Computed values

With r2SCAN shifted to the HSE06 gap, we obtain for K2HgGeO4 in I-4 a zero-frequency electronic refractive index of 1.83, an ε_inf of 3.34, a refractive index at 589 nm of 1.89, an optical birefringence (λ → ∞) of 0.079, a Δn at 589 nm of 0.075 and an Abbe number of 16.

With DFT (r2SCAN), we obtain for Ir substituting for Zn in ZnTe in F-43m (1 in 16) a calculated max. energy gap near E_F of 0.505 eV and a calculated E_LUMO − E_HOMO of 0.505 eV. In the lab, undoped ZnTe (F-43m) shows a band gap of 2.26 eV.